r2SCAN meta-GGA predicts that VPrO4 in P21/c, no. 14 has an elastic constant (C44) of 46.5 GPa, an elastic constant (C55) of 28.6 GPa, an elastic constant (C66) of 36.7 GPa, an elastic constant (C15) of 4.7 GPa, an elastic constant (C25) of -10.3 GPa and an elastic constant (C35) of -1.4 GPa.
r2SCAN meta-GGA gives Fe substituting for Ga or In at the In0.5Ga0.5As/InP(001) interface (sheet concentration of 1.43×10¹⁴ atoms/cm²) an energy relative to the main interface site (in place of Ga, in the interior of In0.5Ga0.5As) of 0.05 eV.
r2SCAN meta-GGA gives BiRbO2 in C2/c, no. 15 (at T = 300 K) a lattice thermal conductivity of 2.0 W/(m K), an isotopically pure lattice thermal conductivity of 2.0 W/(m K), a lattice thermal conductivity in 100 nm grains of 1.4 W/(m K), a lattice thermal diffusivity of 1.2 mm²/s, an isochoric heat capacity of 1.70 MJ/(m³ K) and a heat capacity weighted anharmonic linewidth percent of frequency of 4.6.
a dielectric-dependent hybrid + SOC predicts that KSbO3/Sr0.5Ca0.5Sn0.5Ti0.5O3 on SrTiO3(001) (remark: this method failed a lab check: barrier for electrons) has an electron barrier from the first layer into the second of 3.964 eV.
Experimentally, unstrained ZnS (4-layer polytype, P63mc) has a volume of 19.81 Å³/atom (diffraction). HSE06 hybrid DFT gives 4H-ZnS (ε_[1-100] = -2%, uniaxial) a volume of 19.7 Å³/atom.
HSE06 hybrid DFT predicts that the (010) surface of Hg3Cd2STe4 in Cm, no. 8 (t_film = 4.5 Å) has a theoretical smallest direct gap of 2.283 eV.
r2SCAN meta-GGA predicts that Al2Y4P in C2/m, no. 12 has an elastic constant (C11) of 70.3 GPa, an elastic constant (C12) of 60.5 GPa, an elastic constant (C13) of 42.8 GPa, an elastic constant (C22) of 72.5 GPa, an elastic constant (C23) of 57.3 GPa and an elastic constant (C33) of 119 GPa.
r2SCAN meta-GGA predicts that Ru4Sr2Si3Ge in Amm2, no. 38 (at p = 5 GPa) has a density of states within about 0.2 eV of the Fermi level of 0.347 states/eV per atom.
r2SCAN meta-GGA gives La5PtZn4 in P4/mmm a nearest neighbours (La–Pt) of 3.16 Å and a nearest neighbours (La–Zn) of 3.21 Å.
r2SCAN meta-GGA gives NbGaBaO5 in C2/c, no. 15 a theoretical band gap of 3.42 eV.
HSE06 hybrid DFT gives a Dy-for-Hf substitution (Dy_Hf) in ordered Hf0.875Ti0.125O2 in P1, no. 1 (position 1a, x/a = 0.97, y/b = 0.99, z/c = 0.49) (remark: 4f levels left out) a transition level above valence band (+1/-1) of 0.82 eV and a transition level below conduction band (+1/-1) of 3.93 eV.
r2SCAN meta-GGA gives Pt4Co5Mn in C2, no. 5 an energy of formation of -0.21 eV/atom.
r2SCAN meta-GGA gives ZnCu2MgSr in Imm2, no. 44 a width of hyperbolic range of 0.00 eV and a mean interband ε2 from 800 to 2500 nm of 40.
HSE06 + SOC gives p-type transport in ZnGeSe2 in P3m1, no. 156 a Seebeck coefficient at 600 K (doping 1e+18 per cm³) of 616 μV/K, a Seebeck coefficient at 600 K (doping 1e+19 per cm³) of 419 μV/K, a Seebeck coefficient at 600 K (doping 1e+20 per cm³) of 229 μV/K and a Seebeck coefficient at 600 K (doping 1e+21 per cm³) of 83 μV/K.
r2SCAN meta-GGA predicts that Sr2Na in I4/mmm, no. 139 has an interband ε2 (0.5 eV) of 57, an interband ε2 (0.75 eV) of 45, an interband ε2 (1 eV) of 17, an interband ε2 (1.25 eV) of 8.5, an interband ε2 (1.5 eV) of 4.7 and an interband ε2 (2 eV) of 2.8.
r2SCAN meta-GGA gives Sr2Ni3IrSb4 in P-4m2 a resistivity times mean free path along worst axis of 41.7 ×10⁻¹⁶ Ω m² and a spin polarisation of current of 2 %.